DFT results

compound	space group	case	observed	theory	remark	result
cubic PtGa	Pm-3m	-	-	r²SCAN	-	total magnetic moment per atom 0.00 μB per atom
orthorhombic LiCr2O4	Pmn21	-	-	r2SCAN+U	-	total magnetic moment per atom 0.71 μB per atom
tetragonal LaNi2As2	I4/mmm	-	-	r²SCAN	-	volumetric mass density 7.78 g/cm³; cohesive energy 4.69 eV/atom; DOS at the Fermi level 0.50 per eV per atom
monoclinic Ge3Sb2S3Te3	Cm	-	-	LDA	doubtful: it includes the strain energy of another functional's geometry	E_f -0.11 eV/atom
rhombohedral SnCdSSe	R3m	atomically thin sheet, 2 layers thick	-	rVV10	-	cleavage energy Ecl 0.39 J m-2
orthorhombic NbCrAs	Pnma	-	-	PBE	-	bulk elastic modulus 182 GPa
hexagonal Be3Mg	P-6m2	-	-	PBEsol	without LO-TO splitting	highest Γ-point phonon frequency 615 1/cm
Re3GeAs6	R-3m	-	-	r²SCAN	-	volumetric mass density 10.67 g/cm³; E_hull (compound itself excluded from the hull) -37 meV atom⁻¹; cohesive energy 4.51 eV/atom
tetradymite-type Hf2PTe2	R-3m	-	-	r2SCAN+rVV10	-	mean atomic volume 24.7 Å3/atom
hexagonal KSnP	P63mc	-	-	LDA	-	lowest zone-center optical phonon frequency (negative if imaginary) 43.19 1/cm
AlB2-type TiB2	P6/mmm	-	volume 8.59 Å³/atom (diffraction)	PBEsol	-	mean atomic volume 8.4 Å3/atom
tetragonal CsHgCl2F	I4/mcm	-	-	r2SCAN+rVV10	-	volumetric mass density 5.35 g/cm³; E_hull (compound itself excluded from the hull) 30 meV atom⁻¹; cohesive energy 2.73 eV/atom
tetragonal HfCoGa5	P4/mmm	-	-	r²SCAN	-	mean atomic volume 15.7 Å3/atom
L10 PdZn	P4/mmm	-	-	LDA	-	ΘD (elastic) 337.0 K
beta-BaCu2S2	-	-	BaCu2S2 (α, Pnma): band gap 2.3 eV	DD-r2SCANH with spin-orbit coupling	-	theoretical band gap 1.47 eV
K2NaSb	P63/mmc	-	-	HSEsol	-	theoretical lowest direct bandgap 0.97 eV; volumetric mass density 2.53 g/cm³; E_hull (compound itself excluded from the hull) -15 meV atom⁻¹